Computed values

La4RuIn12 (space group Im-3m) / r2SCAN / mean Bader charge (La): 1.29 e / mean Bader charge (Ru): -0.83 e / mean Bader charge (In): -0.36 e
tetragonal O4 S2 Zr3 (space group I4/mmm) / HSE06 / calculated band gap: 2.44 eV
Ti3Mn2Ga6 (space group Pmmn) / r2SCAN / volume: 15.3 Å³/atom
IrGe2 (space group Fm-3m) / MS-PBEl / volume: 17.2 Å³/atom
orthorhombic Ca2 O4 Re1(010) surface (space group Pbca) / r2SCAN (remark: may be polar) / surface energy: 0.97 J/m2
Zn3WN4 (space group Pmn21), W vacancy, in equilibrium with the phases into which the crystal would decompose / r²SCAN with HSE06 band edges (remark: further charges may be stable) / formation energy with Fermi level at valence band top (charge -2): 12.85 eV / formation energy with Fermi level at valence band top (charge -3): 16.63 eV / formation energy with Fermi level at valence band top (charge -4): 20.45 eV / formation energy with Fermi level at valence band top (charge -5): 24.32 eV / formation energy with Fermi level at valence band top (charge -6): 28.44 eV
cubic TaN(100)/monoclinic As₂S₃(010) Schottky contact / r²SCAN+rVV10 with HSE06 band edges (remark: this method failed a lab check: a barrier's change between two metals on one substrate) / electron barrier: 1.56 eV / hole barrier: 1.15 eV
hexagonal Ti1 V2 (space group P6₃/mmc) / r²SCAN+D3(BJ) / density of states within about 0.4 eV of the Fermi level: 1.816 states/eV per atom
NaAsS2 (space group P21/c) / r2SCAN / electron mass (along b): 0.29 m_e / electron mass (at 6° from c): 0.98 m_e / electron mass (at 6° from the normal to the bc plane): 2.7 m_e
monoclinic Ag2 O3 Se1 (space group P2₁/c) / GW (G₀W₀@r²SCAN) / quasiparticle weight at valence top: 0.76 / quasiparticle weight at conduction bottom: 0.81
monoclinic Mn1 Se4 V1 (space group C2/m) / r²SCAN+rVV10 / formation energy: -0.77 eV/atom
monoclinic Fe1 Nb2 Se6 (space group C2/m) / r²SCAN+rVV10 / calculated band gap: 0.00 eV
rhombohedral Ag6 F12 Ge1 (space group R-3) / HSE06 / calculated band gap: 0.00 eV
spinel ZnMn₂O₄ / r²SCAN+U / volume: 10.8 Å³/atom; vs measured: volume 10.80 Å³/atom (diffraction)
tetragonal ordered ZnS₀.₄Te₀.₆ (space group I-4m2) / PBEsol / volume: 24.2 Å³/atom
CaGaTaO5 (space group C2/c), holes / r²SCAN + spin-orbit coupling / Seebeck coefficient at 900 K (doping 1e+18 per cm³): 814 μV/K / Seebeck coefficient at 900 K (doping 1e+19 per cm³): 616 μV/K / Seebeck coefficient at 900 K (doping 1e+20 per cm³): 418 μV/K / Seebeck coefficient at 900 K (doping 1e+21 per cm³): 222 μV/K
triclinic Np3 O12 Rb2 Rh1 (space group P-1) / r²SCAN shifted to the HSE06 gap / calculated onset above band gap: 0.11 eV / onset of direct absorption at 10 per μm: 2.78 eV / direct absorption at 589 nm: 0.45 per μm / efficiency of an ideal solar cell 0.5 μm thick by direct absorption: 22.8 %
tetragonal ordered Hf₀.₅Ti₀.₅Mn (space group P4/mmm) / r2SCAN / magnetisation: 0.64 T / spin polarisation at Fermi level: -56 %
orthorhombic Rh5 Si3 (space group Pbam) / r2SCAN / bulk modulus: 209 GPa
monoclinic Ge1 La2 Se1 (space group C2/c) / r²SCAN+rVV10 / band centre from the Fermi level (filled shells, Ge 4p): -0.92 eV / electrons per atom (filled shells, Se 4p): 4.6 / band centre from the Fermi level (filled shells, Se 4p): -3.50 eV
trigonal La1 O6 Pd1 Sb1 (space group P312), Sb vacancy / r²SCAN with HSE06 band edges / transition level above valence band (-2/-3): 2.37 eV / transition level below conduction band (-2/-3): 1.18 eV
triclinic BiNbO₄, F substituting for O, Wyck. 2i, x/a = 0.46, y/b = 0.17, z/c = 0.86 / r²SCAN with HSE06 band edges (remark: further charges may be stable) / transition level above valence band (+1/0): 3.31 eV
Mg2SiS4 (space group I-42m) / r2SCAN / electrons per atom (filled shells, Si 3p): 2.2 / electrons per atom (filled shells, S 3p): 5.0 / band centre from the valence band top (filled shells, S 3p): -1.83 eV
Pt5SSe9 (space group P3m1) / r²SCAN+D3(BJ) / density of states within about 0.4 eV of the Fermi level: 0.203 states/eV per atom